At the r²SCAN with HSE06 band edges level, Al on Si's site in MgAl2SiN4 in I-42m (in the growth that favours it most) (remark: further charges may be stable) shows an E_form (E_F at midgap) of 0.99 eV.
According to DFT (PBEsol), InAl2P3 in Pmn21 (remark: without LO-TO splitting) has a highest phonon wavenumber at q = 0 (without LO–TO splitting) of 444 cm⁻¹.
At the r²SCAN+rVV10 level, orthorhombic LaBiTe in Pnma shows an electric field gradient (EFG) V_zz at lanthanum nuclei of 3.07 ×10²¹ V/m², a La-site field-gradient asymmetry parameter of 0.87, a magnitude of the La quadrupole coupling constant of 15.3 MHz, a position of the highest-frequency peak in the lanthanum NQR spectrum of 3.01 MHz, an electric field gradient (EFG) V_zz at bismuth nuclei of -92.8 ×10²¹ V/m² and a Bi-site field-gradient asymmetry parameter of 0.08.
At the vdW-DF2 level, rhombohedral InLaTe2 in R3m shows a lowest Γ-point phonon frequency excluding acoustic modes (imaginary reported as negative) of 42.45 cm⁻¹.
Experimentally, Pb5ZnGa6S15 (Ama2) has a volume of 22.98 Å³/atom (293 K, diffraction). At the DFT (r2SCAN) level, orthorhombic Pb5ZnGa6S15 in Ama2 shows a mean atomic volume of 24 Å^3/atom.
According to DFT (r2SCAN), cubic Y7S8 in Fm-3m has an ε_2^inter(3 eV) of 0.48 and an ε_2^inter(5 eV) of 3.4.
According to r²SCAN+rVV10 with HSE06 band edges, Mg on Y's site in Ba2YAlSe5 in P-1 has a zero-phonon line for electron capture in charge state 0 of 2.01 eV, a Franck–Condon relaxation energy on electron trapping by the 0 charge state of 0.80 eV, an average phonon energy ⟨ħω⟩ for electron trapping at a defect of charge 0 of 21 meV, a lower bound on the HR factor for electron capture at charge 0 of 38.3, a classical barrier for electron capture by multiphonon emission at a center of charge 0 of 0.45 eV and a peak emission energy E_em for electron capture at charge 0 (if radiative) of 1.21 eV.
According to DFT (r2SCAN), tetragonal ScMg2Bi in P4/mmm (remark: metallic, and in good metals electrons carry most of the heat) has a B/G ratio of 2.57, a speed of longitudinal sound waves of 3.73 km s⁻¹, a transverse speed of sound of 1.89 km s⁻¹, an average acoustic velocity of 2.11 km s⁻¹, a θ_D of 220 K and a minimum phonon thermal conductivity of 0.51 W/m-K.
According to r²SCAN+rVV10, trigonal Cs3RbCd2Cl8 in P-3m1 has a cesium 5p occupation number per atom of 6.0, a centre of gravity of the occupied Cs 5p states with respect to the top of the valence band of -6.20 eV, a rubidium 4p occupation number per atom of 6.0, a centre of gravity of the occupied Rb 4p states with respect to the top of the valence band of -8.33 eV, a cadmium 4d occupation number per atom of 10 and a centre of gravity of the occupied Cd 4d states with respect to the top of the valence band of -6.20 eV.
At the r²SCAN+rVV10 level, a face-centered cubic Au(100)/trigonal Hf2N2S(01-11) junction (remark: this method failed a lab check: work of separation) shows a work of separation of 1.20 J/m2.
At the r²SCAN+SOC level, BaYBS4 in P21/m shows a SOC-corrected r2SCAN band gap of 2.23 eV.
According to DFT (PBEsol), orthorhombic Cs2Co4Se3S in Amm2 has a lowest Γ-point phonon frequency excluding acoustic modes (imaginary reported as negative) of 62.23 cm⁻¹.
According to DFT (r2SCAN), orthorhombic KW2O5(AsO4) in P212121 has a ΔE(VB1–VB2) of 0.00 eV.
According to DFT (r2SCAN), tetragonal SrCu4Au8 in I4/mmm has an ε_2^inter(0.5 eV) of 115, an ε_2^inter(0.75 eV) of 85, an ε_2^inter(1 eV) of 49, an ε_2^inter(1.25 eV) of 29, an ε_2^inter(1.5 eV) of 17 and an ε_2^inter(2 eV) of 10.
According to DFT (r2SCAN), rhombohedral Ba3Pt8Sn in R3m has a N_5d(E_F) of Ba in states/(eV·Ba atom) of 0.24, a N_5d(E_F) of Pt in states/(eV·Pt atom) of 0.43, a N_5s(E_F) of Sn in states/(eV·Sn atom) of 0.026 and a N_5p(E_F) of Sn in states/(eV·Sn atom) of 0.80.
According to DFT (r2SCAN), monoclinic La2Co2P2N in C2/m has a mass density of 6.62 g/cm3.